Benchmark for Cr2AlC MAX phase (P63/mmc)

Young's modulus. Calculations give 272 GPa with LAK, 316 GPa with DFT-PBE, 279 GPa with HSEsol, 368 GPa with DFT (LDA), 317 GPa with DFT (r2SCAN), 329 GPa with r2SCAN+D3, 278 GPa with HSE06+D3, 394.7 GPa with hybrid DFT (HSE06), 355 GPa with DFT-PBEsol, 311 GPa with rVV10, 271 GPa with vdW-DF2, 315 GPa with MS2, 128.4 GPa with SevenNet-0 (machine-learned potential) and 299 GPa with RPBE. Measurements give 288 GPa (sample of density 5.1 g/cm3).

Poisson's ratio. Calculations give 0.209 with AM05, 0.201 with hybrid DFT (HSE06), 0.197 with revPBE, 0.213 with DFT (LDA), 0.38 with SevenNet-0 (machine-learned potential), 0.204 with BLYP, 0.183 with DFT (r2SCAN), 0.204 with optB88-vdW, 0.201 with DFT-PBE, 0.183 with r2SCAN+D4, 0.188 with SCAN, 0.201 with optB86b-vdW, 0.208 with DFT-PBEsol and 0.161 with LAK. In the lab it is 0.2.

Longitudinal speed of sound. Calculations give 8.17 km/s with rev-vdW-DF2, 7.6 km/s with LAK, 8.16 km/s with r2SCAN+D4, 6.728 km/s with SevenNet-0 (machine-learned potential), 8.1 km/s with DFT (r2SCAN), 8.5 km/s with DFT-PBEsol, 8.18 km/s with r2SCAN+D3, 8.12 km/s with rVV10, 8.13 km/s with DFT-PBE, 8.15 km/s with r2SCAN+rVV10, 8.09 km/s with BEEF-vdW, 8.07 km/s with MS2, 8.88 km/s with hybrid DFT (HSE06) and 8.59 km/s with DFT (LDA). Measurements give 7.215 km/s (polycrystal, ultrasonic speeds of sound), 8000 m/s, or 8 km/s (approximate, from two later studies) and 7550 m/s, or 7.55 km/s (211 MAX phase).

Thermal expansion at 300 K. Calculations give 9.3 10⁻⁶/K with r2SCAN, quasi-harmonic to first order, 9.4 10⁻⁶/K with DFT (r2SCAN), 7.6 10⁻⁶/K with DFT-PBEsol, 8 10⁻⁶/K with a learned potential, quasi-harmonic to first order, on a structure that the potential relaxed and DFT didn't and 7.4 10⁻⁶/K with PBEsol, quasi-harmonic to first order. In the lab it is 12.8 10⁻⁶/K (211 MAX phase, polycrystal, dilatometry), 13.3 10⁻⁶/K (211 MAX phase, polycrystal, dilatometry) and 13 10⁻⁶/K (211 MAX phase, polycrystal, dilatometry).

Shear modulus. Calculations give 129 GPa with rVV10, 152 GPa with DFT (LDA), 127 GPa with revPBE, 132 GPa with DFT-PBE, 134 GPa with SCAN, 125 GPa with RPBE, 150 GPa with revPBE+D3, 117 GPa with LAK, 164.3 GPa with hybrid DFT (HSE06), 129 GPa with optB88-vdW, 134 GPa with DFT (r2SCAN), 147 GPa with DFT-PBEsol, 113 GPa with BLYP and 132 GPa with MS2. Measurements give 116 GPa (211 MAX phase), 121 GPa (ceramic) and 105 GPa (polycrystal, ultrasonic speeds of sound).

Heat capacity at 300 K. Calculations give 80 J/(K mol Cr2AlC) with DFT (r2SCAN), 78.8 J/(K mol Cr2AlC) with PBEsol, quasi-harmonic to first order, at constant pressure, with the electrons' part, if any, 77.6 J/(K mol Cr2AlC) with a learned potential, quasi-harmonic to first order, at constant pressure, on a structure that the potential relaxed and DFT didn't and 80 J/(K mol Cr2AlC) with r2SCAN, quasi-harmonic to first order, at constant pressure, with the electrons' part, if any. In the lab it is 84 J/(mol K) (heat capacity, ceramic, 298 K).